DFT results

Task: estimate the PBEsol+DMFT at 600 K, paramagnetic result for AlMnLa2O6 (P21/c) (double counting: following, kelvin: 600).
Answer: Eg (DMFT, paramagnetic) 1.0 eV, largest long-lived local moment along one axis in paramagnetic DMFT 3.9 μB and maximum instantaneous local moment along a single axis (DMFT) 3.95 μB

Task: estimate the PBEsol+DMFT at 600 K, paramagnetic result for MnPbK2S4 (I222) (double counting: following, kelvin: 600).
Answer: Eg (DMFT, paramagnetic) 0.0 eV, largest long-lived local moment along one axis in paramagnetic DMFT 3.5 μB and maximum instantaneous local moment along a single axis (DMFT) 3.72 μB

Q: What does PBEsol+DMFT at 600 K, paramagnetic give for ZnMn2Sr2As2O2 (I4/mmm) (double counting: following, kelvin: 600)?
A: The Eg (DMFT, paramagnetic) is 0.8 eV, the largest long-lived local moment along one axis in paramagnetic DMFT is 4.5 μB and the maximum instantaneous local moment along a single axis (DMFT) is 4.59 μB.

Q: What does PBEsol+DMFT at 600 K, paramagnetic give for FeCs2O3 (C2/c) (double counting: following, kelvin: 600)?
A: The Eg (DMFT, paramagnetic) is 0.8 eV, the largest long-lived local moment along one axis in paramagnetic DMFT is 3.8 μB and the maximum instantaneous local moment along a single axis (DMFT) is 3.91 μB.

Q: What does PBEsol+DMFT at 600 K, paramagnetic give for TaNiSr2O6 (C2/c) (double counting: following, kelvin: 600)?
A: The Eg (DMFT, paramagnetic) is 0.0 eV, the largest long-lived local moment along one axis in paramagnetic DMFT is 1.0 μB and the maximum instantaneous local moment along a single axis (DMFT) is 1.36 μB.

Task: estimate the PBEsol+DMFT at 600 K, paramagnetic result for V2La2O3Se2 (I4/mmm) (double counting: following, kelvin: 600).
Answer: Eg (DMFT, paramagnetic) 1.2 eV, largest long-lived local moment along one axis in paramagnetic DMFT 2.8 μB and maximum instantaneous local moment along a single axis (DMFT) 2.95 μB

Q: What does PBEsol+DMFT at 600 K, paramagnetic give for CrRuCl6 (P-31m) (double counting: following, kelvin: 600)?
A: The Eg (DMFT, paramagnetic) is 0.5 eV, the largest long-lived local moment along one axis in paramagnetic DMFT is 3.0 μB and the maximum instantaneous local moment along a single axis (DMFT) is 3.20 μB.

Task: estimate the PBEsol+DMFT at 600 K, paramagnetic result for NiNaO2 (P21/c) (double counting: following, kelvin: 600).
Answer: Eg (DMFT, paramagnetic) 0.0 eV, largest long-lived local moment along one axis in paramagnetic DMFT 1.0 μB and maximum instantaneous local moment along a single axis (DMFT) 1.38 μB

Task: estimate the PBEsol+DMFT at 600 K, paramagnetic result for VMnMgTe3 (P-6c2) (double counting: following, kelvin: 600).
Answer: Eg (DMFT, paramagnetic) 0.6 eV, largest long-lived local moment along one axis in paramagnetic DMFT 4.8 μB and maximum instantaneous local moment along a single axis (DMFT) 4.78 μB

Task: estimate the PBEsol+DMFT at 600 K, paramagnetic result for CoLiBO3 (Cc) (double counting: following, kelvin: 600).
Answer: Eg (DMFT, paramagnetic) 4.3 eV, largest long-lived local moment along one axis in paramagnetic DMFT 2.9 μB and maximum instantaneous local moment along a single axis (DMFT) 2.89 μB

Task: estimate the PBEsol+DMFT at 600 K, paramagnetic result for CrAlCl6 (R3) (double counting: following, kelvin: 600).
Answer: Eg (DMFT, paramagnetic) 2.1 eV, largest long-lived local moment along one axis in paramagnetic DMFT 3.1 μB and maximum instantaneous local moment along a single axis (DMFT) 3.23 μB

Task: estimate the PBEsol+DMFT at 600 K, paramagnetic result for CrKCl3 (P2/m) (double counting: following, kelvin: 600).
Answer: Eg (DMFT, paramagnetic) 2.6 eV, largest long-lived local moment along one axis in paramagnetic DMFT 4.0 μB and maximum instantaneous local moment along a single axis (DMFT) 4.03 μB

Task: estimate the PBEsol+DMFT at 600 K, paramagnetic result for La2Mn2O5 (Ima2) (double counting: following, kelvin: 600).
Answer: Eg (DMFT, paramagnetic) 1.9 eV, largest long-lived local moment along one axis in paramagnetic DMFT 4.8 μB and maximum instantaneous local moment along a single axis (DMFT) 4.80 μB

Task: estimate the PBEsol+DMFT at 600 K, paramagnetic result for thortveitite-type V2Mn2O7 (double counting: following, kelvin: 600).
Answer: Eg (DMFT, paramagnetic) 2.5 eV, largest long-lived local moment along one axis in paramagnetic DMFT 4.8 μB and maximum instantaneous local moment along a single axis (DMFT) 4.82 μB
As measured, V2Mn2O7 (beta, monoclinic thortveitite-like, C2/m) has a band gap of 1.75 eV (powder, UV-vis diffuse reflectance).

Task: estimate the PBEsol+DMFT at 600 K, paramagnetic result for FeCdO2 (C2/m) (double counting: following, kelvin: 600).
Answer: Eg (DMFT, paramagnetic) 0.4 eV, largest long-lived local moment along one axis in paramagnetic DMFT 3.9 μB and maximum instantaneous local moment along a single axis (DMFT) 3.88 μB

Q: What does PBEsol+DMFT at 600 K, paramagnetic give for CrAlO3 (R-3) (double counting: following, kelvin: 600)?
A: The Eg (DMFT, paramagnetic) is 2.7 eV, the largest long-lived local moment along one axis in paramagnetic DMFT is 2.9 μB and the maximum instantaneous local moment along a single axis (DMFT) is 3.07 μB.

Task: estimate the PBEsol+DMFT at 600 K, paramagnetic result for Mn2B6O11 (P4bm) (double counting: following, kelvin: 600).
Answer: Eg (DMFT, paramagnetic) 6.6 eV, largest long-lived local moment along one axis in paramagnetic DMFT 4.9 μB and maximum instantaneous local moment along a single axis (DMFT) 4.89 μB

Task: estimate the PBEsol+DMFT at 600 K, paramagnetic result for FeNa3O4 (P2/c) (double counting: following, kelvin: 600).
Answer: Eg (DMFT, paramagnetic) 1.5 eV, largest long-lived local moment along one axis in paramagnetic DMFT 2.9 μB and maximum instantaneous local moment along a single axis (DMFT) 3.20 μB

Q: What does PBEsol+DMFT at 600 K, paramagnetic give for CoB2O4 (C2/c) (double counting: following, kelvin: 600)?
A: The Eg (DMFT, paramagnetic) is 5.8 eV, the largest long-lived local moment along one axis in paramagnetic DMFT is 2.9 μB and the maximum instantaneous local moment along a single axis (DMFT) is 2.91 μB.

Q: What does PBEsol+DMFT at 600 K, paramagnetic give for MnMgCl4 (P2/m) (double counting: following, kelvin: 600)?
A: The Eg (DMFT, paramagnetic) is 5.2 eV, the largest long-lived local moment along one axis in paramagnetic DMFT is 4.9 μB and the maximum instantaneous local moment along a single axis (DMFT) is 4.88 μB.

Q: What does PBEsol+DMFT at 600 K, paramagnetic give for Fe3CaO5 (Cmcm) (double counting: following, kelvin: 600) (remark: probably too wide)?
A: The Eg (DMFT, paramagnetic) is 3.8 eV.

Task: estimate the PBEsol+DMFT at 600 K, paramagnetic result for Sr3Fe2O5Br2 (I4/mmm) (double counting: following, kelvin: 600).
Answer: Eg (DMFT, paramagnetic) 2.6 eV, largest long-lived local moment along one axis in paramagnetic DMFT 4.6 μB and maximum instantaneous local moment along a single axis (DMFT) 4.67 μB

Q: What does PBEsol+DMFT at 600 K, paramagnetic give for O3-type NaCrS2 (R-3m) (double counting: following, kelvin: 600)?
A: The Eg (DMFT, paramagnetic) is 1.6 eV, the largest long-lived local moment along one axis in paramagnetic DMFT is 3.1 μB and the maximum instantaneous local moment along a single axis (DMFT) is 3.32 μB.

Task: estimate the PBEsol+DMFT at 600 K, paramagnetic result for ramsdellite MnO2 (double counting: following, kelvin: 600).
Answer: Eg (DMFT, paramagnetic) 1.9 eV, largest long-lived local moment along one axis in paramagnetic DMFT 2.9 μB and maximum instantaneous local moment along a single axis (DMFT) 3.13 μB
Experimentally, MnO2 (phase not stated) has a band gap of 0.25 eV.